Simulation summary

formula	symmetry	case	method	result	lab value
KCuPuSe2S	P21/m	-	r²SCAN+rVV10	volume 26.0 Å³/atom	-
FeIr₄	C2/m	(001) biaxial strain, ε = -2%	HSE06 hybrid DFT	magnetic moment 0.00 μB/atom	-
Cd₃HgS₄	R3m	-	AM05	volume 24.8 Å³/atom	-
Ba2PbNpO6	C2/m	-	r²SCAN+U	sizes of spin moments (with spin-orbit coupling, Np) 1.02 μB	-
K₂HgPaI₆	R3	-	r²SCAN+rVV10	nearest neighbours (Pa–I) 3.03 Å; nearest neighbours (K–I) 3.44 Å; nearest neighbours (K–Hg) 3.73 Å	-
Pt3InGa2	P21/m	-	r2SCAN meta-GGA	unscreened plasma energy of free electrons 5.29 eV; least unscreened plasma energy over polarisations 3.79 eV; lowest plasmon 13.77 eV; plasmonic quality −ε1/ε2 at 633 nm 0.02; sunlight absorbed by an opaque piece 41 %; daylight through a 10 nm film 27 %	-
PbTe₂	I4/mcm	-	HSE06 hybrid DFT	theoretical band gap 0.00 eV	-
FrLiF2	C2/c	-	r2SCAN meta-GGA	hole mass (at 4° from c) 3.8 m_e; hole mass (at 4° from the normal to the bc plane) 5.3 m_e; hole mass (along b) 28 m_e	-
D022 VPd₃	I4/mmm	(001) biaxial strain, ε = -1%	GGA-PBEsol	volume 13.9 Å³/atom	unstrained VPd3 (I4/mmm): volume = 14.34 Å³/atom (diffraction)
lithium azide	C2/m	-	rev-vdW-DF2	elastic constant C33 145 GPa; elastic constant C44 2.3 GPa; elastic constant C66 21.3 GPa	-
NbS₂I₂	C2/m	-	r²SCAN+rVV10 shifted to the HSE06 gap	theoretical onset above band gap 0.42 eV; onset of direct absorption at 10 per μm 3.20 eV; direct absorption at 589 nm 0.00 per μm; efficiency of an ideal solar cell 0.5 μm thick by direct absorption 10.3 %	-
Zn2SiTe4	I-42m	-	HSE06 hybrid DFT	theoretical least direct gap 2.37 eV	-
Ba₂Sr₂Pd	P4/mmm	neutral point defect V_Pd, calculated in a cell of 30 atoms	HSE06 hybrid DFT	density of states within about 0.4 eV of the Fermi level 0.748 states/eV per atom	-
W₂CrMn₅B₂	P4/mbm	-	r2SCAN meta-GGA	states at the Fermi level per eV per atom of its element (W 5d) 0.58; states at the Fermi level per eV per atom of its element (Cr 3d) 0.49; states at the Fermi level per eV per atom of its element (Mn 3d) 0.67; states at the Fermi level per eV per atom of its element (B 2p) 0.18	-
MgFeGaO4	P4122	-	r2SCAN meta-GGA	magnetic moment 0.00 μB/atom	-
LaPtAuGa₂	P4/nmm	-	r2SCAN meta-GGA	plasma energy 4.6 eV; root mean square Fermi speed 0.56 ×10⁶ m/s; coupling weighted logarithmic mean phonon energy 7.6 meV; coupling weighted root mean square phonon energy 11 meV; lambda times mean square phonon energy 80 meV²; phonon energy below which half of lambda lies 7.3 meV	-
CuZn₂AlS₄	I-42m	point defect Al_Zn, under the most favorable growth conditions for the defect	r²SCAN with HSE06 band edges	formation energy with Fermi level at valence band top (charge +1) -1.12 eV; formation energy with Fermi level at valence band top (charge -1) 4.71 eV	-
Mg₂Cd₂SeS₃	P1	-	r2SCAN meta-GGA	lowest optical phonon at the zone centre (negative if imaginary) 44.87 cm⁻¹; mean electronic relative permittivity 4.979; long-wavelength refractive index (mean over directions) 2.232	-
Bi₃GaO₆	P2₁/c	-	HSE06 hybrid DFT	theoretical band gap 3.14 eV	-
YNiGaAl₃	Cmcm	-	r2SCAN meta-GGA	bulk modulus 98 GPa	-
Ti₅Si₄(101) (P4₁2₁2)/Li₃Sb(110) (Fm-3m) interface	-	-	r²SCAN+rVV10	shortest distance across 2.41 Å; interface dipole 1.04 eV	-
Ta₃W₁₂Mo	C2/m	point defect Bi_W (site 5 of 6), sublattice concentration 1/36	GGA-PBEsol	density of states within about 0.4 eV of the Fermi level 0.434 states/eV per atom	-
HfZrSi2	Amm2	-	r2SCAN meta-GGA	bulk modulus 155 GPa	-
Cs(111) (Im-3m)/Ga(100) (Cmce) interface	-	-	r²SCAN+rVV10	work of separation 1.01 J/m²; shortest distance across 3.62 Å; contact potential -2.47 eV	-
mitscherlichite (K₂CuCl₄·2H₂O)	-	-	HSE06 hybrid DFT	sizes of the largest moments within atomic spheres (Cu) 0.74 μB	-
BiN₂F₅	Immm	electron transport	r²SCAN + spin-orbit coupling	highest power factor over relaxation time (300 K) 5.8 ×10¹⁰ W/(m K² s); highest power factor over relaxation time (600 K) 16 ×10¹⁰ W/(m K² s); highest power factor over relaxation time (900 K) 25 ×10¹⁰ W/(m K² s)	-
PdAg	I4₁/amd	-	r2SCAN meta-GGA	field gradient Vzz (Pd) -1.16 ×10²¹ V/m²; field gradient's asymmetry (Pd) 0.00; quadrupole coupling size (Pd) 18.6 MHz; highest NQR line (Pd) 5.57 MHz; field gradient Vzz (Ag) 1.17 ×10²¹ V/m²; field gradient's asymmetry (Ag) 0.00	-
double perovskite Cs₂NaErCl₆	-	point defect Clᵢ	r²SCAN+rVV10 with HSE06 band edges	zero phonon line (electron capture at charge 0) 4.65 eV; relaxation energy (electron capture at charge 0) 1.13 eV; mean phonon energy (electron capture at charge 0) 27 meV; lower bound on the Huang Rhys factor (electron capture at charge 0) 42.0; classical barrier to nonradiative capture (electron capture at charge 0) 2.74 eV; emission peak if radiative (electron capture at charge 0) 3.52 eV	-
La₄ZrPb₃O₄	I4mm	-	DFT-LDA	density of states within about 0.4 eV of the Fermi level 0.444 states/eV per atom	-
Sn3Sb	P4/mmm	-	r²SCAN+rVV10	resistivity times mean free path along worst axis 9.47 ×10⁻¹⁶ Ω m²	-
In₃GaTeSeS₂	Pm	(2,2) superlattice	GGA-PBEsol	mean distance from Se to its 3 nearest neighbours 2.613 Å; mean distance from Te to its 3 nearest neighbours 2.786 Å	-
CsRbMgH4	Cmcm	-	SCAN+rVV10	volume 18.1 Å³/atom	-